Calculated properties

alpha-NaVO3 (space group C2/c) by HSE06 -> calculated least direct gap 4.88 eV; vs experimental value: band gap 3.1 eV (powder, 295 K, diffuse reflectance)
ordered Ti2CoAl1.5Ga1.5 (space group #139) by SOGGA (remark: doubtful) -> formation energy -0.48 eV/atom